First-principles data

LaCuO3 (R-3c), -2% uniaxial strain along [0001]
functional: PBEsol+D3(BJ)
density of states within about 0.2 eV of the Fermi energy: 0.268 states/eV per atom

Ta2WTi2C5 (P3m1)
functional: optB88-vdW
density of states within about 0.2 eV of the Fermi energy: 0.586 states/eV per atom

(101)-oriented Ni₂PdPtFe₂ surface (P4/mmm), 10.2 Å film
functional: DFT (PBEsol)
density of states within about 0.2 eV of the Fermi energy: 1.042 states/eV per atom
spin polarization near the Fermi level: -61.44 %
largest single-site spin moment (m_max): 3.021 μ_B

RhNb₃ (Fm3̄m)
functional: mBEEF
density of states within about 0.2 eV of the Fermi energy: 0.582 states/eV per atom
mean carrier speed at the Fermi energy: 3.889 10⁵ m/s

Zn₂Ni₂NbTi (P3̄m1), -1% uniaxial strain along [1-100]
functional: r2SCAN meta-GGA
density of states within about 0.2 eV of the Fermi energy: 0.421 states/eV per atom
total energy per atom referenced to zero strain: 1.041 meV atom⁻¹
uniaxial stress (tension positive): -2.452 GPa

Rh3Zn2Sb (P-3m1), -2.4% uniaxial strain along [11-20], other dimensions held
functional: LAK
density of states within about 0.2 eV of the Fermi energy: 0.455 states/eV per atom

AlIrU (P6̄2m)
functional: DFT (PBEsol)
density of states within about 0.2 eV of the Fermi energy: 1.631 states/eV per atom
spin polarization near the Fermi level: 51.21 %
largest single-site spin moment (m_max): 1.515 μ_B
experimental value: ordered moment = 0.93 μB (for U, give or take 0.1, at a low temperature, by neutron diffraction, on a single crystal)

ordered AlP₀.₂As₀.₈ (R3̄m), +3.6% uniaxial strain along [0001]
functional: DFT (PBEsol)
density of states within about 0.2 eV of the Fermi energy: 0.344 states/eV per atom
total energy per atom referenced to zero strain: 5.819 meV atom⁻¹
uniaxial stress (tension positive): 3.167 GPa